Calculated properties

| Formula | Symmetry | System | experiment | Method | Atomic volume [Å³/atom] |
|---|---|---|---|---|---|
| Rb$_{2}$Se$_{5}$ | C2/m, monoclinic | - | Rb2Se5 (P212121): volume 32.22 Å³/atom (diffraction) | DFT-r2SCAN | 32 |
| Nb$_{3}$MoSe$_{2}$Te$_{6}$ | P3m1, trigonal | under uniaxial strain of -0.5% in the [1$\bar{1}$00] direction | - | rev-vdW-DF2 | 25 |
| Mg$_{5}$WIr$_{6}$ | Immm, orthorhombic | - | - | DFT-r2SCAN | 15 |
| In$_{4}$GaBN$_{6}$ | P3, trigonal | - | - | LAK | 13 |
| platinum(II) bromide | R$\bar{3}$m, rhombohedral | - | - | r2SCAN+rVV10 | 27 |
| ordered Ni$_{2}$Ge$_{0.5}$Si$_{0.5}$ | P4/mmm, tetragonal | - | - | DFT-r2SCAN | 13 |
| La$_{3}$ZrPd$_{12}$ | P4/mmm, tetragonal | - | - | DFT-r2SCAN | 18 |
| In$_{2}$GeTe | I$\bar{4}$2d, tetragonal | - | - | r2SCAN+D3(BJ) | 32 |
| La$_{4}$Pt$_{2}$Pd$_{2}$AsP$_{3}$ | Imm2, orthorhombic | - | - | DFT-r2SCAN | 22 |
| chromium monosilicide | P2$_{1}$3, cubic | - | volume 12.33 Å³/atom (diffraction) | DFT-r2SCAN | 12 |
| Mn2VGa | P4/mmm | - | Mn2VGa (Fm-3m): volume 14.15 Å³/atom (diffraction) | DFT-r2SCAN | 14 |
| RbFeF4 | Pmmn | - | RbFeF4 (Pbcm): volume 15.30 Å³/atom (diffraction) | r2SCAN+U | 15 |
| Ge2ClF3 | P212121 | - | - | DFT-r2SCAN | 20 |
| Na$_{2}$ZrTeO$_{6}$ | R$\bar{3}$, rhombohedral | - | - | DFT-PBEsol | 12 |
| K2YRuO6 | Fm-3m | - | - | DFT (LDA) | 13 |
| Ti$_{2}$Fe$_{2}$Ru$_{2}$AlSiH | Pmmm, orthorhombic | - | - | DFT-r2SCAN | 12 |
| V$_{4}$MoPt$_{5}$ | P4/mmm, tetragonal | - | - | CHGNet 0.3.0 (machine-learned potential) | 15 |
| MgCrV(PO4)2F2 | P-1 | - | - | r2SCAN+U | 12 |
| Pb$_{2}$CdBr$_{6}$ | P$\bar{3}$1m, trigonal | - | - | r2SCAN+rVV10 | 33 |
| KAsP$_{2}$O$_{7}$ | P$\bar{1}$, triclinic | - | - | DFT-r2SCAN | 16 |
| Nd$_{11}$Ni$_{4}$In$_{9}$ | Cmmm, orthorhombic | - | - | DFT-r2SCAN | 26 |
| Zn$_{7}$PtTa$_{16}$O$_{48}$ | C2/m, monoclinic | nonmagnetic calculation | - | r2SCANh | 11 |
| Sc$_{3}$Pd$_{2}$ | P4/mbm, tetragonal | - | - | DFT-r2SCAN | 20 |
| Gd3AuO6 | P-1 | - | volume 14.15 Å³/atom (diffraction) | DFT-r2SCAN | 14 |
| PdNi$_{8}$ | I4/mmm, tetragonal | - | - | DFT-r2SCAN | 11 |
| tantalum arsenide | I4$_{1}$md, tetragonal | - | - | vdW-DF2 | 19 |
| Ca3CoC4 | C2/m | - | - | HSEsol | 15 |
| Fe$_{2}$TiIn | P4/mmm, tetragonal | - | - | DFT-r2SCAN | 15 |
| Hf$_{2}$Ta$_{2}$Pd | I4/mmm, tetragonal | - | - | DFT-r2SCAN | 19 |
| YPdAs | F$\bar{4}$3m, cubic | - | - | TPSS | 21 |
| C$_{7}$H$_{8}$Br$_{2}$ | P$\bar{1}$, triclinic | - | - | r2SCAN+rVV10 | 12 |
| Ge$_{4}$SSe$_{2}$Te | P4/mmm, tetragonal | - | - | DFT-PBEsol | 22 |